DFT results

DFT-PBEsol gives Heusler HfNi2Sn a lowest optical phonon at the zone centre (negative if imaginary) of 118.0 cm⁻¹, a mean linear thermal expansion coefficient at 300 K of 12.83 10⁻⁶/K, a mean Grüneisen parameter at 300 K of 2.430, a heat capacity at constant pressure at 300 K of 100.36 J/(mol K) and an entropy at 298.15 K of 156.96 J/(mol K).
PET-OMAD-S (machine-learned potential) predicts that NiAs-type RhTe has a lowest optical phonon at the zone centre (negative if imaginary) of 83.34 cm⁻¹, a mean linear thermal expansion coefficient at 300 K of 12.63 10⁻⁶/K, a thermal expansion coefficient across the c axis at 300 K of 14.56 10⁻⁶/K, a thermal expansion coefficient along the c axis at 300 K of 8.771 10⁻⁶/K, a mean Grüneisen parameter at 300 K of 2.500 and a heat capacity at constant pressure at 300 K of 49.70 J/(mol K).
PET-OMAD-S (machine-learned potential) gives AuCu3-type ScIn3 [Pm-3m] a lowest optical phonon at the zone centre (negative if imaginary) of 89.85 cm⁻¹, a mean linear thermal expansion coefficient at 300 K of 15.30 10⁻⁶/K, a mean Grüneisen parameter at 300 K of 1.577, a heat capacity at constant pressure at 300 K of 99.08 J/(mol K) and an entropy at 298.15 K of 167.32 J/(mol K).
DFT-PBEsol predicts that LaNi2Si2 [I4/mmm] has a lowest optical phonon at the zone centre (negative if imaginary) of 96.97 cm⁻¹, a mean linear thermal expansion coefficient at 300 K of 10.15 10⁻⁶/K, a mean Grüneisen parameter at 300 K of 1.652, a heat capacity at constant pressure at 300 K of 117.95 J/(mol K) and an entropy at 298.15 K of 150.55 J/(mol K).
DFT (LDA) predicts that wurtzite BP has a lowest optical phonon at the zone centre (negative if imaginary) of 213.0 cm⁻¹, a mean linear thermal expansion coefficient at 300 K of 2.739 10⁻⁶/K, a thermal expansion coefficient across the c axis at 300 K of 2.661 10⁻⁶/K, a thermal expansion coefficient along the c axis at 300 K of 2.895 10⁻⁶/K, a mean Grüneisen parameter at 300 K of 0.679 and a heat capacity at constant pressure at 300 K of 29.12 J/(mol K). Experimentally, BP (F-43m) has a linear thermal expansion coefficient of 2.9 10⁻⁶/K (293 K). Experimentally, BP (cubic, F-43m) has a heat capacity of 29.6 J/(mol K). Experimentally, BP (zinc blende, F-43m) has a linear thermal expansion coefficient of 3.2 10⁻⁶/K (300 K, single-crystal XRD plus neutron powder diffraction). Experimentally, BP (zincblende, F-43m) has a linear thermal expansion coefficient of 3.65 10⁻⁶/K.
DFT-PBEsol predicts that Cu3Au-type LiAu3 has a lowest optical phonon at the zone centre (negative if imaginary) of 93.40 cm⁻¹, a mean linear thermal expansion coefficient at 300 K of 14.55 10⁻⁶/K, a mean Grüneisen parameter at 300 K of 2.290, a heat capacity at constant pressure at 300 K of 97.56 J/(mol K) and an entropy at 298.15 K of 154.72 J/(mol K).
DFT-PBEsol predicts that NaPb3 [Pm-3m] has a lowest optical phonon at the zone centre (negative if imaginary) of 52.58 cm⁻¹, a mean linear thermal expansion coefficient at 300 K of 23.82 10⁻⁶/K, a mean Grüneisen parameter at 300 K of 1.910, a heat capacity at constant pressure at 300 K of 103.76 J/(mol K) and an entropy at 298.15 K of 218.96 J/(mol K).
PET-OMAD-S (machine-learned potential) predicts that hexagonal CaPt5 [P6/mmm] has a lowest optical phonon at the zone centre (negative if imaginary) of 61.76 cm⁻¹, a mean linear thermal expansion coefficient at 300 K of 7.789 10⁻⁶/K, a thermal expansion coefficient across the c axis at 300 K of 9.901 10⁻⁶/K, a thermal expansion coefficient along the c axis at 300 K of 3.566 10⁻⁶/K, a mean Grüneisen parameter at 300 K of 1.907 and a heat capacity at constant pressure at 300 K of 146.28 J/(mol K).
DFT-PBEsol predicts that orthorhombic Ca2Si [Pnma] has a lowest optical phonon at the zone centre (negative if imaginary) of 94.74 cm⁻¹, a mean linear thermal expansion coefficient at 300 K of 15.28 10⁻⁶/K, a mean Grüneisen parameter at 300 K of 1.144, a heat capacity at constant pressure at 300 K of 71.46 J/(mol K) and an entropy at 298.15 K of 97.17 J/(mol K).
PET-OMAD-S (machine-learned potential) gives trigonal SrGaSnH [P3m1] a lowest optical phonon at the zone centre (negative if imaginary) of 106.8 cm⁻¹, a mean linear thermal expansion coefficient at 300 K of 17.86 10⁻⁶/K, a thermal expansion coefficient across the c axis at 300 K of 14.10 10⁻⁶/K, a thermal expansion coefficient along the c axis at 300 K of 25.37 10⁻⁶/K, a mean Grüneisen parameter at 300 K of 1.319 and a heat capacity at constant pressure at 300 K of 82.16 J/(mol K).
DFT-PBEsol predicts that rhombohedral MgCaO2 [R-3m] has a lowest optical phonon at the zone centre (negative if imaginary) of 209.0 cm⁻¹, a mean linear thermal expansion coefficient at 300 K of 12.08 10⁻⁶/K, a thermal expansion coefficient across the c axis at 300 K of 12.39 10⁻⁶/K, a thermal expansion coefficient along the c axis at 300 K of 11.46 10⁻⁶/K, a mean Grüneisen parameter at 300 K of 1.641 and a heat capacity at constant pressure at 300 K of 81.96 J/(mol K).
DFT-PBEsol gives cubic HfNiSi [F-43m] a lowest optical phonon at the zone centre (negative if imaginary) of 245.4 cm⁻¹, a mean linear thermal expansion coefficient at 300 K of 6.903 10⁻⁶/K, a mean Grüneisen parameter at 300 K of 1.461, a heat capacity at constant pressure at 300 K of 67.71 J/(mol K), an entropy at 298.15 K of 79.56 J/(mol K) and a birefringence (extraordinary less ordinary index) of 0.000.
DFT-PBEsol gives ZnCdSeTe [Pmm2] a lowest optical phonon at the zone centre (negative if imaginary) of 41.04 cm⁻¹, a mean linear thermal expansion coefficient at 300 K of 6.445 10⁻⁶/K, a mean Grüneisen parameter at 300 K of 0.693, a heat capacity at constant pressure at 300 K of 96.68 J/(mol K) and an entropy at 298.15 K of 169.16 J/(mol K).
PET-OMAD-S (machine-learned potential) predicts that rhombohedral HgMgS2 [R3m] has a lowest optical phonon at the zone centre (negative if imaginary) of 42.77 cm⁻¹, a mean linear thermal expansion coefficient at 300 K of 1.371 10⁻⁶/K, a mean Grüneisen parameter at 300 K of 0.147, a heat capacity at constant pressure at 300 K of 91.16 J/(mol K) and an entropy at 298.15 K of 140.20 J/(mol K).
DFT-PBEsol gives RhO2 [P42/mnm] a lowest optical phonon at the zone centre (negative if imaginary) of 147.9 cm⁻¹, a mean linear thermal expansion coefficient at 300 K of 3.647 10⁻⁶/K, a mean Grüneisen parameter at 300 K of 1.004, a heat capacity at constant pressure at 300 K of 53.31 J/(mol K) and an entropy at 298.15 K of 46.29 J/(mol K). Measurements on it find a standard entropy of 45.12 J/(mol K) (298.15 K, second-law value from solid-state emf at 850-1050 K).
PET-OMAD-S (machine-learned potential) gives cubic Li2S (under 15 GPa pressure) a lowest optical phonon at the zone centre (negative if imaginary) of 498.8 cm⁻¹, a mean linear thermal expansion coefficient at 300 K of 12.73 10⁻⁶/K, a mean Grüneisen parameter at 300 K of 1.373, a heat capacity at constant pressure at 300 K of 54.87 J/(mol K) and an entropy at 298.15 K of 42.90 J/(mol K). Measurements on Li2S (Fm-3m) at ambient pressure find a standard entropy of 61 J/(mol K) (298 K).
PET-OMAD-S (machine-learned potential) predicts that beta-cristobalite-type GeO2 [I-42d] has a lowest optical phonon at the zone centre (negative if imaginary) of 153.1 cm⁻¹, a mean linear thermal expansion coefficient at 300 K of 1.032 10⁻⁶/K, a mean Grüneisen parameter at 300 K of 0.043, a heat capacity at constant pressure at 300 K of 53.40 J/(mol K) and an entropy at 298.15 K of 58.89 J/(mol K). Experimentally, GeO2 (amorphous) has a linear thermal expansion coefficient of 6 10⁻⁶/K and a Grüneisen parameter of 0.2 (293 K). Experimentally, GeO2 (tetragonal, P42/mnm) has a standard entropy of 9.5 cal/(mol K) (298 K). Experimentally, GeO2 (trigonal, C8 type, P3121) has a heat capacity of 52.09 J/(mol K) (298 K).
PET-OMAD-S (machine-learned potential) predicts that cubic Na2Te [Fm-3m] has a lowest optical phonon at the zone centre (negative if imaginary) of 133.5 cm⁻¹, a mean linear thermal expansion coefficient at 300 K of 35.31 10⁻⁶/K, a mean Grüneisen parameter at 300 K of 1.583, a heat capacity at constant pressure at 300 K of 76.38 J/(mol K) and an entropy at 298.15 K of 127.86 J/(mol K). Measurements on Na2Te (Fm-3m) find a heat capacity of 77.3 J/(mol K) (C1 type, 298.15 K).
PET-OMAD-S (machine-learned potential) gives trigonal B2AlP2Sb [P3m1] a lowest optical phonon at the zone centre (negative if imaginary) of 93.55 cm⁻¹, a mean linear thermal expansion coefficient at 300 K of 4.593 10⁻⁶/K, a thermal expansion coefficient across the c axis at 300 K of 6.447 10⁻⁶/K, a thermal expansion coefficient along the c axis at 300 K of 0.886 10⁻⁶/K, a mean Grüneisen parameter at 300 K of 0.763 and a heat capacity at constant pressure at 300 K of 113.34 J/(mol K).
DFT-PBEsol predicts that tetragonal TiZr2N3 [I4/mmm] has a lowest optical phonon at the zone centre (negative if imaginary) of 171.7 cm⁻¹, a mean linear thermal expansion coefficient at 300 K of 6.574 10⁻⁶/K, a mean Grüneisen parameter at 300 K of 1.792, a heat capacity at constant pressure at 300 K of 119.16 J/(mol K) and an entropy at 298.15 K of 112.20 J/(mol K).
DFT-PBEsol gives antifluorite Rb2O a lowest optical phonon at the zone centre (negative if imaginary) of 106.4 cm⁻¹, a mean linear thermal expansion coefficient at 300 K of 38.89 10⁻⁶/K, a mean Grüneisen parameter at 300 K of 1.977, a heat capacity at constant pressure at 300 K of 77.19 J/(mol K) and an entropy at 298.15 K of 128.25 J/(mol K). When Rb2O (Fm-3m) is measured, the heat capacity is 74 J/(mol K) (298.15 K).
DFT-PBEsol gives L12 Ag3Mg [Pm-3m] a lowest optical phonon at the zone centre (negative if imaginary) of 107.2 cm⁻¹, a mean linear thermal expansion coefficient at 300 K of 18.43 10⁻⁶/K, a mean Grüneisen parameter at 300 K of 2.226, a heat capacity at constant pressure at 300 K of 100.28 J/(mol K) and an entropy at 298.15 K of 157.16 J/(mol K).
DFT-PBEsol predicts that delafossite AgInO2 [R-3m] has a lowest optical phonon at the zone centre (negative if imaginary) of 82.84 cm⁻¹, a mean linear thermal expansion coefficient at 300 K of 6.927 10⁻⁶/K, a thermal expansion coefficient across the c axis at 300 K of 8.619 10⁻⁶/K, a thermal expansion coefficient along the c axis at 300 K of 3.543 10⁻⁶/K, a mean Grüneisen parameter at 300 K of 1.052 and a heat capacity at constant pressure at 300 K of 83.16 J/(mol K).
PET-OMAD-S (machine-learned potential) gives Laves phase KBi2 a lowest optical phonon at the zone centre (negative if imaginary) of 37.20 cm⁻¹, a mean linear thermal expansion coefficient at 300 K of 25.45 10⁻⁶/K, a mean Grüneisen parameter at 300 K of 1.986, a heat capacity at constant pressure at 300 K of 77.58 J/(mol K) and an entropy at 298.15 K of 170.22 J/(mol K).